Calculated properties

Ba2NO6H3 (space group P-62m, hexagonal), hole carriers / HSE06 with spin–orbit coupling / S (300 K, doping 1e+18 cm⁻³) 568 uV/K / S (300 K, doping 1e+19 cm⁻³) 372 uV/K / S (300 K, doping 1e+20 cm⁻³) 196 uV/K / S (300 K, doping 1e+21 cm⁻³) 105 uV/K
PdIrB (space group P2_1/m, monoclinic) / r²SCAN / single-crystal elastic constant C44 9.1 GPa / single-crystal elastic constant C55 54.6 GPa / single-crystal elastic constant C66 168 GPa / single-crystal elastic constant C15 10.9 GPa / single-crystal elastic constant C25 51.1 GPa / single-crystal elastic constant C35 -39.2 GPa
MoBi6O12 (space group R-3, rhombohedral), neutral missing oxygen atom, O-rich limit / r²SCAN / formation energy E_f 3.12 eV
VMn3Ag3S8 (space group R-3m, rhombohedral) / r²SCAN / local magnetic moment on Ag -0.05 μ_B / local magnetic moment on Mn 3.76 μ_B / local magnetic moment on V 1.60 μ_B
glassy HfSiO4, scandium-on-hafnium substitution / HSE (remark: this method failed its lab check; a learned potential made the glass) / site-to-site standard deviation of the ε(0/-1) transition level relative to the valence band maximum 0.21 eV
VTiGeC (space group P-6m2, hexagonal) / r²SCAN / average net Bader charge per Ti atom 1.51 e / average net Bader charge per V atom 1.29 e / average net Bader charge per Ge atom -0.91 e / average net Bader charge per C atom -1.89 e
NixFe1−xTa2O6 (x = 0.25) (space group P4_2/mnm, tetragonal), random-alloy phase / r2SCAN+U / volume 11.6 A^3/atom
RuBiO5 (space group P-1, triclinic) / r2SCAN+rVV10 / computed minimum direct band gap 0.69 eV
C4H6ClCuN10 (space group P2/c, monoclinic), CB electrons / r2SCAN with spin–orbit coupling (remark: The undoped crystal's own electrons and holes change the coefficient by 10 μV/K or more up to 10¹⁸ per cm³ at 300 K, up to 10²⁰ at 600 K and up to 10²¹ at 900 K, and the second set's often at heavier doping and lower temperature too. Those values, of which some even have their sign reversed, hang on the gap, and on giving electrons and holes the same relaxation time. r2SCAN usually makes a gap too narrow. HSE06 gives these bands a gap of 1.34 eV; The electrons are so heavy that they may hop rather than move in bands, which the calculation assumes) / S (900 K, doping 1e+18 cm⁻³) 177 uV/K / S (900 K, doping 1e+19 cm⁻³) 171 uV/K / S (900 K, doping 1e+20 cm⁻³) 96 uV/K / S (900 K, doping 1e+21 cm⁻³) -121 uV/K
Cu5In (space group Cmmm) / r²SCAN / spectral reflectance R(λ) at 450 nm 47 % / spectral reflectance R(λ) at 550 nm 60 % / spectral reflectance R(λ) at 633 nm 88 % / spectral reflectance R(λ) at 650 nm 91 %
PbZr2C MAX phase / r²SCAN / B0 125 GPa
boron phosphide (space group P6_3/mmc, hexagonal) / GFN1-xTB (tight binding) / computed band gap 0.82 eV [experiment: BP (F-43m): band gap = 2.0 eV (300 K)]